With r2SCAN+U, we obtain for KMoP2O7 (P21/c) a shear modulus μ of 34.8 GPa, a Young's modulus E of 85.4 GPa, a ν of 0.23, a density of 3.30 g/cm^3, a bulk modulus (K) of 50.5 GPa and a universal elastic anisotropy (A<sub>U</sub>) of 1.7. Calculations on SrAg<sub>6</sub>Al<sub>4</sub> (P-6m2) with r2SCAN (remark: metallic, and in good metals electrons carry most of the heat) yield a Pugh ratio (K/G) of 2.96, a longitudinal elastic wave velocity (v<sub>l</sub>) of 4.17 km/s, a S-wave velocity V<sub>S</sub> of 2.01 km/s, a mean sound velocity v<sub>m</sub> of 2.26 km/s, a Θ<sub>D</sub> of 252 K and a minimal lattice thermal conductivity (k<sub>min</sub>) of 0.64 W/m·K. Calculations on V<sub>5</sub>CrRu<sub>6</sub> (Cmmm) with r2SCAN yield a mean net atomic charge of V from Bader analysis of 1.13 e, a mean net atomic charge of Cr from Bader analysis of 0.76 e and a mean net atomic charge of Ru from Bader analysis of -1.07 e. Calculations on Te<sub>i</sub> in Sn<sub>2</sub>TeSe<sub>6</sub> (C2/m) (in the growth that favours it most) with r2SCAN+rVV10 with HSE06 band edges (remark: further charges may be stable) yield a defect formation energy with E<sub>F</sub> halfway between the VBM and CBM of 0.95 eV. With r2SCAN, we obtain for Sm(SeO<sub>3</sub>)Cl (Pnma) a static dielectric constant ε<sub>0</sub> of 8.5. With r2SCAN, we obtain for ZnMnInS<sub>4</sub> (Imma) (remark: metallic, and in good metals electrons carry most of the heat) a Pugh ratio (K/G) of 3.81, a longitudinal elastic wave velocity (v<sub>l</sub>) of 5.00 km/s, a S-wave velocity V<sub>S</sub> of 2.21 km/s, a mean sound velocity v<sub>m</sub> of 2.49 km/s, a Θ<sub>D</sub> of 273 K and a minimal lattice thermal conductivity (k<sub>min</sub>) of 0.71 W/m·K. Calculations on Ni<sub>3</sub>InAs (Pmmn) with r2SCAN yield a theoretical electronic band gap of 0.00 eV. Calculations on AgPtPd<sub>2</sub> (P4/mmm) with PBEsol (remark: doubtful) yield a density of states N(E) averaged over approximately E<sub>F</sub> ± 0.2 eV of 1.043 states/eV per atom and an average Fermi velocity of 3.266 10⁵ m/s. Calculations on YScAu<sub>2</sub>Sn<sub>2</sub> (Pm) with r2SCAN yield an energy above the ground-state hull of 10 meV/atom, an E<sub>coh</sub> of 4.48 eV atom⁻¹, a density of 8.90 g/cm^3 and a SOC-corrected formation energy of -0.926 eV atom⁻¹. With r2SCAN with HSE06 band edges, we obtain for Vac<sub>O</sub> in Sr<sub>2</sub>Al<sub>6</sub>O<sub>11</sub> (Pnnm) (site 8h at 0.15 0.95 0.16, in the growth that favours it most) (remark: further charges may be stable) a defect formation energy with E<sub>F</sub> halfway between the VBM and CBM of 0.39 eV. With r2SCAN+rVV10, we obtain for Ta<sub>2</sub>B (001) [I4/mcm]/AlAs (100) [F-43m] (remark: this method failed a lab check: work of separation) an ideal work of separation of 3.09 J m⁻². Calculations on In<sub>3</sub>AlAs<sub>4</sub> (P-43m) with GW (G0W0 from r2SCAN) yield a theoretical electronic band gap of 1.10 eV. Measurements on LaAlO3 (perovskite, R-3c) find a density of 6.532 g/cm³ (from unit-cell volume). With r2SCAN, we obtain for LaAlO<sub>3</sub> (I4/mcm) a density of 6.52 g/cm^3. Calculations on Ra<sub>2</sub>PoF<sub>8</sub> (Imm2) with HSE06 yield a theoretical minimum direct energy gap of 6.65 eV, a theoretical E<sub>g</sub>^SOC of 5.14 eV and a theoretical minimum direct band gap with spin-orbit coupling of 5.20 eV. With r2SCAN, we obtain for IrPd2Ga2 (Cmmm) an unscreened plasma frequency of 5.29 eV, a √⟨v_F²⟩ of 9.99 ×10⁵ m/s, a ρ·λ of 18.0 ×10⁻¹⁶ Ω m², a minimum unscreened plasma frequency of 4.75 eV, an ω<sub>p</sub>,max of 5.71 eV and a ρλ along the most favorable axis of 14.8 ×10⁻¹⁶ Ω m². With Boltzmann equation in r2SCAN, with V's mass set to 181, we obtain for sulvanite-type Cu3VTe4 (P-43m) (temperature: 300, mass of: V, mass: 181.0) an orientation-averaged phonon thermal conductivity at 300 K from the Boltzmann transport equation using r²SCAN and a modified mass for one element of 5.79 W/m·K, a largest eigenvalue of κ<sub>lat</sub> (r2SCAN, phonon BTE, T = 300 K, one element's mass altered) of 5.79 W/m·K, a minimum over directions of the lattice thermal conductivity κ<sub>l</sub> at 300 K from r2SCAN Boltzmann transport with mass substitution on one element of 5.79 W/m·K, a ratio of maximum to minimum directional lattice thermal conductivity at 300 K from the Boltzmann transport equation with r2SCAN and an altered atomic mass for one element of 1.00, an orientationally averaged lattice thermal conductivity κ<sub>l</sub> at 300 K with monoisotopic elements and mass substitution on one species (Peierls–Boltzmann equation, r2SCAN) of 5.86 W/m·K and a r²SCAN BTE mode-averaged phonon linewidth normalized by frequency at 300 K with mass substitution on one element of 1.11 %. Calculations on a (112)-oriented surface of KPtSn<sub>3</sub> (I4mm) with RPBE yield a non-dissociative CO<sub>2</sub> adsorption energy with the RPBE functional of -0.13 eV. When C3H10N10O (P-1) is measured, the volume is 9.24 Å³/atom (diffraction). With r2SCAN+rVV10, we obtain for C3H10N10O (P-1) a cell volume per atom of 8.5 Å³/atom. With r2SCAN, we obtain for Ba<sub>3</sub>MgNb<sub>2</sub>O<sub>9</sub> (P-3m1) a bulk modulus of 142 GPa. With r2SCAN, we obtain for a (111)-oriented surface of cubic spinel Ge<sub>3</sub>N<sub>4</sub> (top layer half a plane of Ge, then Ge and 4 N) a vacuum work function of 5.84 eV. Calculations on K2Nd2Sb2O (I4/mmm) with r2SCAN (remark: 4f moments left out) yield a magnetic moment of 0.00 μ_B/atom. With r2SCAN, we obtain for K<sub>7</sub>NaSn<sub>2</sub>Ge<sub>6</sub> (Pa-3) a density of 2.87 g/cm^3, an energy above the lowest-energy combination of other phases of 27 meV/atom and an E<sub>coh</sub> of 2.58 eV atom⁻¹. Calculations on K2MnRh2S6 (C2/m) with r2SCAN yield a K 3p electron count per atom (filled states) of 6.0, a centroid of the occupied K 3p PDOS (E<sub>VBM</sub> = 0) of -14.08 eV, a Mn 3d electron count per atom (filled states) of 5.2, a centroid of the occupied Mn 3d PDOS (E<sub>VBM</sub> = 0) of -3.30 eV, a Rh 4d electron count per atom (filled states) of 7.8 and a centroid of the occupied Rh 4d PDOS (E<sub>VBM</sub> = 0) of -2.25 eV. With r2SCAN, we obtain for a-SiO<sub>2</sub>/largely crystalline HfO<sub>2</sub> with a layer of (C,Ag)O<sub>x</sub>, C:Ag = 75:25 (remark: a learned potential made the glass) a ΔV<sub>T</sub> of -0.970 V, an additional thickness of 3.280 Å and an energy relative to the crystalline oxide, normalised per cation of -0.125 eV. Calculations on CsRb<sub>2</sub>KV<sub>2</sub>O<sub>7</sub> (C2/m) with r2SCAN yield a mean net atomic charge of Cs from Bader analysis of 0.87 e, a mean net atomic charge of Rb from Bader analysis of 0.88 e, a mean net atomic charge of K from Bader analysis of 0.88 e, a mean net atomic charge of V from Bader analysis of 2.22 e and a mean net atomic charge of O from Bader analysis of -1.13 e. With r2SCAN+U, we obtain for TlAg<sub>2</sub>CeBr<sub>6</sub> (R3) a mean net atomic charge of Tl from Bader analysis of 0.72 e, a mean net atomic charge of Ag from Bader analysis of 0.54 e, a mean net atomic charge of Ce from Bader analysis of 2.00 e and a mean net atomic charge of Br from Bader analysis of -0.63 e. With r2SCAN, we obtain for Zr<sub>5</sub>Ge<sub>3</sub>N (P6<sub>3</sub>/mcm) a Drude plasma frequency in the a direction of 2.2 eV and a c-axis plasma frequency of 3.4 eV. Calculations on BiGaTe (Cm) with r2SCAN+rVV10 and r2SCAN yield an elastic stiffness constant C<sub>44</sub> of 19.3 GPa, an elastic stiffness constant C<sub>55</sub> of 12.0 GPa, an elastic stiffness constant C<sub>66</sub> of 7.6 GPa, an elastic stiffness constant C<sub>15</sub> of 0.7 GPa, an elastic stiffness constant C<sub>25</sub> of -3.2 GPa and an elastic stiffness constant C<sub>35</sub> of -9.3 GPa. Calculations on Li<sub>2</sub>LaBiSe<sub>2</sub>S<sub>2</sub> (P2/m) with PBEsol yield an electron effective mass of 0.36 m_0. Calculations on Sc2Pt2Au (P4/mbm) with r2SCAN yield a Sc 3d PDOS at E<sub>F</sub> (states/eV/Sc atom) of 0.90, a Pt 5d PDOS at E<sub>F</sub> (states/eV/Pt atom) of 0.16 and an Au 5d PDOS at E<sub>F</sub> (states/eV/Au atom) of 0.062. Calculations on CsPbYBr<sub>6</sub> (P312) with r2SCAN + spin-orbit coupling yield a r2SCAN+SOC band gap of 3.43 eV. With HSE06, we obtain for BaLaGa<sub>3</sub>O<sub>7</sub> (Cmm2) a theoretical electronic band gap of 5.12 eV.